With optB86b-vdW, we obtain for CoHf2Se6 [P-3m1] a ΔH_f of -1.0 eV atom⁻¹.

With r²SCAN+rVV10, we obtain for TiNiSn(110) (F-43m)/ZrCoBi(110) (F-43m) a separation work of 3.98 J m-2, a shortest distance across the interface of 2.45 Å and a potential step due to the interface dipole of 0.619 eV.

Calculations on rhombohedral SnAsTe3 [R3m] with r²SCAN+rVV10 yield a calculated band gap of 0.0 eV.

Calculations on cubic RuSn [P213] with r²SCAN, for its lowest face yield a γ_s of 1.39 J m-2 and a work function Φ of 4.50 eV.

Calculations on rhombohedral Ni2Fe3Ti(PO4)6 [R3] with r²SCAN+U yield a ΔH_f of -2.2 eV atom⁻¹.

With r2SCAN meta-GGA, we obtain for hexagonal Zr6FePd2 [P-62m] a CIELAB lightness of 81, a CIELAB a* of 0.00, a colour coordinate b* of 4 and a CIELAB chroma C* of 4.

Calculations on amorphous IGZO (Ga:In:Zn = 38:34:28) with r²SCAN+rVV10 (remark: a learned potential made the glass; this method failed its lab check; its conductivities tend to be low) yield a thermal conductivity (Allen-Feldman, 100 K) of 0.442 W/m·K, a thermal conductivity (Allen-Feldman, 150 K) of 0.567 W/m·K, a thermal conductivity (Allen-Feldman, 200 K) of 0.649 W/m·K, a thermal conductivity (Allen-Feldman, 250 K) of 0.706 W/m·K, a thermal conductivity (Allen-Feldman, 400 K) of 0.792 W/m·K and a thermal conductivity (Allen-Feldman, 500 K) of 0.818 W/m·K.

With r2SCAN meta-GGA, we obtain for tetragonal ZrCr2 [I41/amd] a R(450 nm) of 52 %, a R(550 nm) of 56 %, a R(633 nm) of 57 % and a R(650 nm) of 56 %.

With r2SCAN meta-GGA, we obtain for orthorhombic UTeS(100) surface [Pnma] (top layer U, then S) a change in distance of the outermost U atoms from the slab midplane on relaxation of -0.43 Å.

Calculations on CuMn2Fe3(PO4)6 [P1] with r²SCAN+U yield an onset of opposite-spin states below the top of the valence band of 0.19 eV and an energy of the other spin channel's band edge above the conduction band minimum of 2.27 eV.

With PET-OMat-S (machine-learned potential), we obtain for hexagonal zinc sulfide (ZnS) [P63mc] a volume of 20 A^3/atom. In the lab, ZnS (16-layer polytype, P63mc) shows a volume of 19.78 Å³/atom (diffraction).

Calculations on monoclinic NiGeSe3 [C2/m] (300 K) with r²SCAN+rVV10 yield a cutoff frequency for 50% of the phonon heat transport in 100 nm grains of 68 cm-1 and a cutoff frequency for 90% of the phonon heat transport in 100 nm grains of 126 cm-1.